DFT results

Holes in calcium-ferrite-type CaGa2O4 (space group Pnma) was studied in HSE06+SOC, where its S (900 K, doping 1e+18 cm⁻³) equals 868 uV/K, its S (900 K, doping 1e+19 cm⁻³) equals 670 uV/K, its S (900 K, doping 1e+20 cm⁻³) equals 472 uV/K and its S (900 K, doping 1e+21 cm⁻³) equals 276 uV/K.

Within rVV10, orthorhombic CuGeO₃ (remark: not the ground state; doubtful: the gap is so narrow that the bands may be crossed or inverted) is found to have a calculated bandgap energy of 0.08 eV. Experiment gives it an optical gap of 3.5 eV (roughly, at an unstated temperature, from the absorption edge).

Within r2SCAN+U, Ti₂O₃ (space group Immm) is found to have a ΔE_hull of 0.0 meV per atom and a ρ of 4.23 g/cm3. As measured, Ti2O3 (trigonal, R-3c) has a density of 4.6 g/cm³.

Pd₁₄InBi (space group P4/mmm) was studied in DFT-r2SCAN (remark: metallic, and in good metals electrons carry most of the heat), where its B/G equals 4.16, its longitudinal speed of sound equals 4.30 km/s, its S-wave velocity V_S equals 1.83 km/s, its Debye velocity equals 2.07 km/s, its T_Debye equals 246 K and its κ_L,min equals 0.71 W/(m K).

Within r2SCAN+SOC, mobile electrons in Cs₂PdI₂Cl₄ (space group I4/mmm) (remark: The undoped crystal's own electrons and holes change the coefficient by 10 μV/K or more up to 10¹⁹ per cm³ at 900 K, and the second set's often at heavier doping and lower temperature too. Those values hang on the gap, and on giving electrons and holes the same relaxation time. r2SCAN usually makes a gap too narrow. HSE06 gives these bands a gap of 1.30 eV) is found to have a max. power factor/τ (Seebeck magnitude ≥ 100 μV/K, T = 300 K) of 21 ×10¹⁰ W/(m K² s).

Within r2SCAN+rVV10, Fe₂PtAl₃ (space group P4/mmm) (uniaxially strained by +2% along [100], zero transverse strain) is found to have a N(E) within ~0.2 eV of E_F of 0.671 states/eV per atom, a spin polarisation in the vicinity of the Fermi level of -42.20 % and a maximum local spin moment of 1.984 Bohr magnetons.

Within DFT-r2SCAN, SrRh₂Cu₄ (space group I4/mmm) is found to have a Rh 4d PDOS per atom integrated over occupied states of 8.5, a barycentre of the filled part of the Rh 4d band referenced to the Fermi energy of -2.45 eV, a Cu 3d PDOS per atom integrated over occupied states of 9.8 and a barycentre of the filled part of the Cu 3d band referenced to the Fermi energy of -2.77 eV.

CuMgF₅ (space group P2₁/c) was studied in DFT-r2SCAN, where its m_h at 5° to [100] equals 17 m_e and its b-axis hole effective mass equals 26 m_e.

A La_Sr center in SrSn(PO₄)₂ (space group C2/c) (at the chemical potential limit most favorable to the defect) was studied in r2SCAN with HSE06 band edges (remark: further charges may be stable), where its formation energy for E_F in the middle of the band gap equals -0.02 eV.

Within DFT-r2SCAN, SrAu₂Zn₂In (space group P3̄m1) is found to have an electronic density of states N(E_F) with SO coupling of 0.35 per eV per atom.

Within r2SCAN with HSE06 band edges, a Ho_Al center in ordered Al₂CSe₀.₅S₀.₅ (space group I4̄) (at the chemical potential limit most favorable to the defect) is found to have a formation energy for E_F in the middle of the band gap of 3.01 eV.

Sc₄IrPd₂ (space group R3̄m) was studied in DFT-r2SCAN, where its D(E_F) equals 0.37 per eV per atom.

Within r2SCAN+U, Bi2FeAlO6 (space group R3) is found to have a G of 52.1 GPa, a Young's modulus of 137 GPa, a Poisson's ratio ν of 0.31, a ρ of 8.34 g/cm3, a B of 116 GPa and a universal anisotropy factor A_U of 2.9.

Within r2SCAN+D4, Ge4Se3S (space group P-1) is found to have an interlayer sliding barrier of 5.30 meV/Å^2.

Zr₂CuAs₄ (space group P4̄m2) (+1.5% (001) biaxial strain) was studied in MACE-MPA-0 (machine-learned potential), where its lowest ω_opt(Γ) (< 0 if imaginary) equals 83.75 cm^-1.

A V_Te× center in Hg₃Te₂Cl₂ (space group I2₁3) (μ_Te at the Te-rich limit) was studied in r2SCAN+rVV10, where its formation energy of the unrelaxed defect equals 3.20 eV and its change in total magnetic moment equals 0.0 Bohr magnetons.

Within r2SCAN+rVV10, the (10-10) surface of Mn6Ge2P (space group P-62m) (5.5 Å film) is found to have a work function Φ of 4.37 eV.

Within DFT-r2SCAN, epsilon-Cu₁₅Si₄ is found to have a C11 of 226 GPa, a C12 of 132 GPa and a C44 of 74.9 GPa.

Within r2SCAN+rVV10, Rb2KNpSe4 (space group P2/m) is found to have a ΔH_f of -1.42 eV atom⁻¹.

Within DFT-r2SCAN, Ga(SO₄)F (space group P1̄) is found to have a Fröhlich coupling constant α for electrons of 2.65, a binding energy of the electron polaron of 181 meV, an electron effective mass including polaronic renormalisation of 1.0 m_e and a mean LO phonon frequency ω_LO of 66 meV.

Within DFT-r2SCAN, Y₄PdZn (space group F4̄3m) is found to have a nearest-neighbour bond length d(Y–Pd) of 2.86 Å, a first-neighbor distance r(Zn–Zn) of 3.10 Å and a nearest-neighbour bond length d(Y–Zn) of 3.20 Å.

the 2D heterostructure PtTeS/HfNBr was studied in HSE06 with r2SCAN's spin-orbit shift, where its calculated band gap E_g of HfNBr equals 2.97 eV and its calculated band gap E_g of PtTeS equals 1.23 eV.

The (213̄4) surface plane of TiNb₃O₆ (space group R3̄) (top layer TiO₂ (out of TiNb₃O₆), then NbO₂ (out of TiNb₃O₆), TiNb₂O₄ (out of TiNb₃O₆), Nb₃O₄ (out of TiNb₃O₆) and TiNb₃O₆) was studied in r2SCAN+U, where its surface energy equals 1.27 J m-2.

L21 GdAu₂In was studied in DFT-r2SCAN, where its nearest-neighbour bond length d(Au–In) equals 3.03 Å and its nearest-neighbour bond length d(Gd–Au) equals 3.03 Å.